Calculated properties

Within hybrid DFT (HSE06), a substitutional potassium impurity at the scandium site in wolframite-type ScTaO4 (on 1 of 8 sublattice sites) is found to have a computed widest band gap in the vicinity of the Fermi level of 3.033 eV, a computed energy separation between the highest filled and lowest empty states of 2.500 eV, a net spin magnetisation per cell of 2 Bohr magnetons and a largest local spin magnetic moment μ_spin of 0.478 Bohr magnetons.
Cs2SeS2 (space group #36) was studied in hybrid DFT (HSE06), where its computed widest band gap in the vicinity of the Fermi level equals 2.192 eV and its computed energy separation between the highest filled and lowest empty states equals 2.192 eV.
Within BEEF-vdW, Mo2Se3Te (space group P-6m2) is found to have a computed widest band gap in the vicinity of the Fermi level of 0.481 eV and a computed energy separation between the highest filled and lowest empty states of 0.481 eV. In the lab, Mo2Se3Te (alloy, P63/mmc) shows an optical gap of 1.42 eV (1 layer, photoluminescence peak).
AgZn2InS4 (space group #121) was studied in hybrid DFT (HSE06), where its computed widest band gap in the vicinity of the Fermi level equals 2.183 eV and its computed energy separation between the highest filled and lowest empty states equals 2.183 eV. As measured, Ag0.5In0.5ZnS2 (alloy) has an optical gap of 1.95 eV (solid solution of ZnS and AgInS2).
A substitutional molybdenum impurity at the tantalum site in KNaLaTaO5 (space group #129) (on 1 of 4 sublattice sites) was studied in vdW-DF, where its computed widest band gap in the vicinity of the Fermi level equals 2.717 eV and its computed energy separation between the highest filled and lowest empty states equals 0.895 eV.
Al2CO (space group I-42d) was studied in DFT (PBEsol), where its computed widest band gap in the vicinity of the Fermi level equals 1.758 eV and its computed energy separation between the highest filled and lowest empty states equals 1.758 eV.
Within DFT (r2SCAN), W substituting for Lu (site 2 of 2) in Lu2SiO5 (space group P21/c) (1 in 8) is found to have a computed widest band gap in the vicinity of the Fermi level of 2.576 eV and a computed energy separation between the highest filled and lowest empty states of 1.720 eV. In the lab, undoped Lu2SiO5 (C2/c) shows an optical gap of 6.6 eV (8 K).
A substitutional silicon impurity at the carbon site (site 2 of 2) in RbKPdC2 (space group #156) (on 1 of 12 sublattice sites) was studied in r2SCAN+D3(BJ), where its computed widest band gap in the vicinity of the Fermi level equals 1.255 eV and its computed energy separation between the highest filled and lowest empty states equals 1.255 eV.
Within hybrid DFT (HSE06), the neutral oxygen self-interstitial in Ba2VPO7 (space group #8) (33 atoms per supercell) is found to have a computed widest band gap in the vicinity of the Fermi level of 4.670 eV and a computed energy separation between the highest filled and lowest empty states of 4.670 eV.
Within HSE06+D3(BJ), Ti substituting for Sc in ScBiSe3 (space group R3m) (25% Ti) (remark: doubtful: the run may have ended in a false, metastable or unconverged electronic or spin state) is found to have a computed widest band gap in the vicinity of the Fermi level of 0.645 eV and a computed energy separation between the highest filled and lowest empty states of 0.000 eV.
As2S5 (space group #15) was studied in evGW0@r2SCAN, where its computed widest band gap in the vicinity of the Fermi level equals 2.525 eV and its computed energy separation between the highest filled and lowest empty states equals 2.525 eV. Experimentally, As2S5 (amorphous) has an optical gap of 2.2 eV (optical absorption edge).
A neutral tellurium vacancy (site 2 of 2) in ordered Cd0.5Hg0.5Se0.25Te0.75 (space group #25) (32 atoms per supercell) was studied in DFT (PBEsol), where its computed widest band gap in the vicinity of the Fermi level equals 0.569 eV and its computed energy separation between the highest filled and lowest empty states equals 0.569 eV.
Within DD-RSH-CAM, a substitutional carbon impurity at the nitrogen site (next to 2 Sc and 4 Y) in Y3Sc2InN6 (space group #10) (on 1 of 12 sublattice sites) is found to have a computed widest band gap in the vicinity of the Fermi level of 0.601 eV and a computed energy separation between the highest filled and lowest empty states of 0.000 eV.
InGa7Te3Se5 (space group P3m1) was studied in r2SCAN+D3(BJ), where its computed widest band gap in the vicinity of the Fermi level equals 0.615 eV and its computed energy separation between the highest filled and lowest empty states equals 0.615 eV.
Within hybrid DFT (HSE06), a substitutional bromine impurity at the selenium site (next to 1 Ga and 3 Zn) in AgZn2GaSe4 (space group #6) (on 1 of 16 sublattice sites) is found to have a computed widest band gap in the vicinity of the Fermi level of 0.311 eV and a computed energy separation between the highest filled and lowest empty states of 0.000 eV.
Within DFT (r2SCAN), Pb2SnS2Se (space group #6) is found to have a computed widest band gap in the vicinity of the Fermi level of 0.262 eV and a computed energy separation between the highest filled and lowest empty states of 0.262 eV.
The neutral phosphorus self-interstitial in Na3POS3 (space group #36) (32 atoms per supercell) was studied in GW (G0W0@r2SCAN), where its computed widest band gap in the vicinity of the Fermi level equals 2.668 eV and its computed energy separation between the highest filled and lowest empty states equals 2.668 eV.
Within hybrid DFT (HSE06), a neutral oxygen vacancy (site 4 of 10) in K2Cr3O10 (space group #14) (60 atoms per supercell) (remark: doubtful) is found to have a computed widest band gap in the vicinity of the Fermi level of 1.805 eV.
Within hybrid DFT (HSE06), ScInSe2 (space group #166) is found to have a computed widest band gap in the vicinity of the Fermi level of 0.576 eV and a computed energy separation between the highest filled and lowest empty states of 0.576 eV.
Within rev-vdW-DF2, ordered Sc0.5Al0.5N (space group #26) is found to have a computed widest band gap in the vicinity of the Fermi level of 1.556 eV and a computed energy separation between the highest filled and lowest empty states of 1.556 eV.
Mg substituting for Na in Cs3Na3As2 (space group R-3m) (1 in 12) was studied in hybrid DFT (HSE06), where its computed widest band gap in the vicinity of the Fermi level equals 0.546 eV and its computed energy separation between the highest filled and lowest empty states equals 0.000 eV.
A substitutional ruthenium impurity at the zinc site in kesterite Cu2ZnGeS4 (on 1 of 4 sublattice sites) was studied in hybrid DFT (HSE06) (remark: doubtful: the run may have ended in a false, metastable or unconverged electronic or spin state), where its computed widest band gap in the vicinity of the Fermi level equals 0.664 eV and its computed energy separation between the highest filled and lowest empty states equals 0.000 eV. In the lab, undoped Cu2ZnGeS4 (kesterite, I-4) shows a band gap of 1.85 eV (direct).
A substitutional hydrogen impurity at the oxygen site in double perovskite Sr2AlTaO6 (space group #225) (on 1 of 24 sublattice sites) was studied in SOGGA11 (remark: doubtful: the moment doesn't fit the electron count, so bands are partly filled on this k-mesh), where its computed widest band gap in the vicinity of the Fermi level equals 3.760 eV and its computed energy separation between the highest filled and lowest empty states equals 0.000 eV.
Within hybrid DFT (HSE06), Zn6S3Se2Te (space group #156) is found to have a computed widest band gap in the vicinity of the Fermi level of 1.190 eV and a computed energy separation between the highest filled and lowest empty states of 1.190 eV.